monoclinic KGeAsSe3 (P21/m)
functional: hybrid DFT (HSE06)
computed E_g^dir: 1.22 eV
computed band gap with SOC: 1.09 eV

orthorhombic Y3ThP4 (Cmmm)
functional: DFT (r2SCAN)
plasma energy ħω_p: 3.89 eV
RMS Fermi velocity: 8.01 ×10⁵ m/s
λ × ρ_0: 26.1 ×10⁻¹⁶ Ω m²
ω_p,min: 3.79 eV
maximum plasma frequency: 3.96 eV
resistivity × MFP along the best axis: 25.0 ×10⁻¹⁶ Ω m²

ε-Co3N, uniaxial strain ε = +1.5% along [0001]
functional: hybrid DFT (HSE06)
remark: doubtful: the cell isn't fully relaxed
DOS near E_F (about ±0.2 eV): 0.146 states/eV per atom
degree of spin polarisation around E_F: -45.02 %
maximum site-projected spin moment: 2.101 μ_B
ΔE vs. the undeformed cell: 66.50 meV/atom
tension-positive uniaxial stress: 2.864 GPa

tetragonal TmTiGe (P4/nmm)
functional: DFT (r2SCAN)
per-atom electron population of the occupied Ge(4p) states: 3.3
centroid of the occupied Ge 4p PDOS (E_F = 0): -2.55 eV

marcasite-type OsP2 (Pnnm), at the r2SCAN geometry
functional: G₀W₀@HSE06
computed bandgap: 1.3 eV
measured: optical gap 1.2 eV (at 300 K, by optical reflectance, on a polycrystal)

Ba2MgAu4In3 (P-4m2)
functional: DFT (r2SCAN)
CIE L*: 84
CIELAB a* (+ red, − green): -3
b* (CIELAB color): 3
CIE 1976 a,b chroma: 4

In5GaSe3S3 (P3m1)
functional: r2SCAN+D3(BJ)
remark: without LO-TO splitting
top zone-centre optical mode: 288 1/cm

monoclinic SiSe2 (P21/c), native Si interstitial (Si_i)
functional: r2SCAN+rVV10 with HSE06 band edges
double donor level (2+/+) above E_v: 0.77 eV
double donor level (2+/+) below E_c: 2.32 eV
donor level (+/0) above E_v: 0.92 eV
donor level (+/0) below E_c: 2.16 eV
acceptor level (0/−) above E_v: 2.27 eV
acceptor level (0/−) below E_c: 0.82 eV

MgAlBO4 (Pnma), holes
functional: HSE06 + spin-orbit coupling
maximum S²σ/τ at room temperature: 17 ×10¹⁰ W/(m K² s)
maximum S²σ/τ at 600 K: 27 ×10¹⁰ W/(m K² s)
maximum S²σ/τ at 900 K: 30 ×10¹⁰ W/(m K² s)

orthorhombic Ta4Mn3Ru (Pmmm)
functional: DFT (r2SCAN)
density of electronic states at ε_F: 0.26 per eV per atom

monoclinic Cs2Ag2CaCl6 (C2/m)
functional: r2SCAN+rVV10
m*_DOS (electrons): 0.49 m₀
effective density of states in the conduction band at room temperature: 8.5e+18 cm^-3
CB1–CB2 separation: 1.29 eV
valence-band hole effective mass: 2.0 m₀
m_h* (DOS): 2.5 m₀
effective density of states in the valence band at room temperature: 9.9e+19 cm^-3

trigonal Li2CeN2(0001) contacted by hexagonal Ti2InN(0001)
functional: r2SCAN+rVV10 with HSE06 band edges
remark: this method failed a lab check: a barrier's change between two metals on one substrate
electron injection barrier: 2.21 eV
hole injection barrier: 0.473 eV

Ti2Mo (Pnma)
functional: DFT (r2SCAN)
ε_2^inter(3 eV): 24
ε_2^inter(5 eV): 9.2

trigonal NiSnTeO6(0001) slab (P-31c), outermost layer Sn, subsurface 3 O, from the bulk band edges
functional: r2SCAN+U
surface electron affinity: 4.9 eV

orthorhombic Cs2MnSe2 (Ibam), 300 K
functional: r2SCAN+rVV10
a-axis phonon thermal conductivity κ_ph: 0.65 W/m·K
lattice contribution to the b-axis thermal conductivity: 0.37 W/m·K
lattice thermal conductivity κ_l in the c direction: 1.4 W/m·K

HfZrO4 (Pc), La–Si defect pair (La_Zr–Si_Hf), ordered alloy phase
functional: PBE0
acceptor level (0/−) above E_v: 1.32 eV

rhombohedral PtICl (R-3m)
functional: r2SCAN+rVV10
average volume per atom: 29 A^3/atom

orthorhombic Ca5Te4S (Immm)
functional: r2SCAN + spin-orbit coupling
S_b (undoped, 900 K): -360 μV K⁻¹
undoped thermopower at 900 K with ∇T along c: -395 μV K⁻¹

BaSiTeO6 (P-31c)
functional: DFT (r2SCAN)
per-atom electron population of the occupied Ba(5p) states: 5.9
band center ε_5p − E_VBM of occupied Ba states: -9.61 eV
per-atom electron population of the occupied Si(3p) states: 0.9
band center ε_3p − E_VBM of occupied Si states: -4.19 eV
per-atom electron population of the occupied Te(5s) states: 0.8
band center ε_5s − E_VBM of occupied Te states: -9.14 eV

Hf2Cu2GaSiAs2 (P-4m2)
functional: mBEEF
E_form: -0.5 eV atom⁻¹

orthorhombic Ga4P2AsSb (Pmm2)
functional: HISS
average volume per atom: 22 A^3/atom

Zn3V2TeO10 (P21/c)
functional: DFT (r2SCAN)
elastic modulus c46: 0.7 GPa

monoclinic Ti3AlN (C2/m)
functional: DFT (r2SCAN)
N quadrupolar coupling constant C_Q (absolute value): 0.147 MHz
highest ν_NQR(N): 0.145 MHz

triclinic C13H11BrO2S (P-1)
functional: r2SCAN+rVV10
formation energy relative to the convex hull: 250 meV/atom
cohesion energy: 4.95 eV atom⁻¹
mass density: 1.77 g/cm^3